Simulation summary

PtTa2Ti [P42/mmc]; DFT (r2SCAN); bulk modulus 220 GPa
Ga2MgP2 [P63/mmc]; DFT (r2SCAN); quadrupole coupling size (Ga) 25.9 MHz; highest NQR line (Ga) 13.0 MHz; field gradient Vzz (P) -1.35 ×10²¹ V/m²; field gradient's asymmetry (P) 0.00
HfSiTa [Ima2]; DFT-LDA (remark: doubtful: it includes the strain energy of another functional's geometry); energy of formation -0.67 eV per atom
CuGeRhS4 [Imma]; DFT (r2SCAN); highest polar longitudinal frequency 398 cm-1
Al3CuHfRh2Zr2 [Amm2]; DFT (r2SCAN); mean Bader charge (Hf) 1.60 e; mean Bader charge (Zr) 1.57 e; mean Bader charge (Rh) -2.42 e; mean Bader charge (Cu) -2.57 e; mean Bader charge (Al) 0.89 e
La3S6Sc [Pnnm]; DFT (r2SCAN); energy above hull 2 meV/atom; cohesive energy 5.81 eV/atom; density 4.58 g/cm³
PbHg3Te4 [I-42m]; DFT (PBEsol); lowest optical phonon at the zone centre (negative if imaginary) 11.36 cm⁻¹
Cu3TaTe2S2 [Cmm2]; DFT (r2SCAN) (remark: signs depend on the cell's orientation); ions' part of the Pockels coefficient (r51) 0.08 pm/V; ions' part of the Pockels coefficient (r33) -0.24 pm/V; ions' part of the Pockels coefficient (r13) 0.49 pm/V; ions' part of the Pockels coefficient (r23) -0.09 pm/V; ions' part of the Pockels coefficient (r42) -0.20 pm/V
Ag6BaGe2 (113) [P4/mmm]; r2SCAN+rVV10; work function 3.74 eV
WZ InP, P monovacancy, Δμ at the growth limit of lowest defect ΔHf; r2SCAN+rVV10 with HSE06 band edges (remark: further charges may be stable); formation energy with Fermi level at valence band top (charge -3) 6.59 eV
antiperovskite CSm3Tl; DFT (r2SCAN); sunlight absorbed by an opaque piece 52 %; daylight through a 10 nm film 25 %; mean interband ε2 from 800 to 2500 nm 20
Gd2S3-type Sc2O3 [Pnma]; r2SCAN+D3(BJ)-ATM (remark: without LO-TO splitting); top optical phonon 687 cm⁻¹ [measured: Sc2O3 (Ia-3): highest zone-centre phonon = 669 cm⁻¹ (powder, Raman)]